At the PET-OMat-S (machine-learned potential) level, LaNiO4 [P-1] (+2% axial strain in the [001] direction) shows a V/N of 13.2 A^3/atom.
According to PET-OMat-S (machine-learned potential), TaPtSi [Cmcm] has a V/N of 15.5 A^3/atom.
According to r2SCAN+U, Sr2CrSnO6 [C2/m] has a V/N of 12.2 A^3/atom.
At the LDA level, ordered In0.5Al0.5S [Cm] shows a V/N of 22.5 A^3/atom.
At the r²SCAN level, Li3Mn2NpSe6 [C2/m] shows a V/N of 20.8 A^3/atom.
According to r2SCAN+rVV10, Cs4CuAgAs2 [C2/m] has a V/N of 34.6 A^3/atom.
According to r2SCAN+D3(BJ), PuNTe [P4/nmm] has a V/N of 19.2 A^3/atom.
According to r²SCAN, AgC4PN4F2 [Pbcm] has a V/N of 18.0 A^3/atom.
At the HSE level, Ba3PtAu2P3 [R32] shows a V/N of 25.2 A^3/atom.
According to r²SCAN, Pb2OF2 [P4_2/nmc] has a V/N of 19.2 A^3/atom. Measurements on Pb2OF2 (P42/nmc) find a volume of 19.02 Å³/atom (diffraction).
At the r²SCAN level, NiGaAl [Pnma] shows a V/N of 14.6 A^3/atom.
According to r2SCAN+rVV10, Cu3VS3 [P4_2/mnm] has a V/N of 16.6 A^3/atom.